Simulation summary

Na2LiSbSe3 (P213); r²SCAN+rVV10; volume 24.3 Å³/atom
Cu2Sb-type MnAlGe (P4/nmm), double counting: fixed, kelvin: 600; PBEsol+DMFT at 600 K with a fixed double counting, paramagnetic; paramagnet's gap by DMFT 0.0 eV; paramagnet's largest lasting local moment along one axis by DMFT 2.1 μB; largest instantaneous local moment along one axis by DMFT 2.71 μB; vs expt.: MnAlGe (P4/nmm): band gap 0 eV (metallic, no gap)
monoclinic Cr2NbO8Ta (P2, no. 3); r2SCAN; largest atomic moment 2.41 μB; magnetisation 0.00 T; lead of parallel spins over the best other order -3.1 meV per magnetic atom
hexagonal BiF6La (P-6m2, no. 187); r2SCAN; formation energy -3.53 eV/atom
rock-salt CTi (Fm-3m, no. 225), under biaxial strain of +1.6% in the (110) plane; PBEsol; volume 10.1 Å³/atom; vs expt.: unstrained CTi (Fm-3m): volume 10.13 Å³/atom (diffraction)
tetragonal IKO3 (I-42m, no. 121); r2SCAN; net magnetic moment 0.00 μB/atom
monoclinic O5TcY2 (C2/m, no. 12); r2SCAN; largest atomic moment 1.25 μB; magnetisation 0.00 T
U4CN3 (Pm-3m); r2SCAN; largest atomic moment 1.56 μB; magnetisation 0.00 T; size of the spin polarisation at Fermi level 0.0 %; lead of parallel spins over the best other order -25 meV per magnetic atom
B1 SrTe; PBEsol; Poisson's ratio (Hill average) 0.247; longitudinal speed of sound in a polycrystal 3.622 km/s; transverse speed of sound in a polycrystal 2.101 km/s; elastic Debye temperature 209.9 K
HfO2: monoclinic HfO2 with 1 O and 1 H added, in charge state +1, structure 8036c6; PBEsol; energy from the start 0.24 eV
CdFeF4 (Pmn21); r²SCAN+U; density 4.94 g/cm³
half-Heusler FeSbTa; PET-OMAD-S (machine-learned potential); volume 17.0 Å³/atom
InB5N6 (R32); LDA (remark: doubtful: it includes the strain energy of another functional's geometry); formation energy -0.97 eV/atom
tetragonal KSe4TaTl2 (I-42m, no. 121); HSE06; calculated band gap 2.81 eV
Nd2CuO4-type La2O4Pd; r2SCAN; volume 14.8 Å³/atom; vs expt.: volume 14.82 Å³/atom (diffraction)
rhombohedral Mo3Nb2 (R-3m, no. 166); r2SCAN; bulk modulus 232 GPa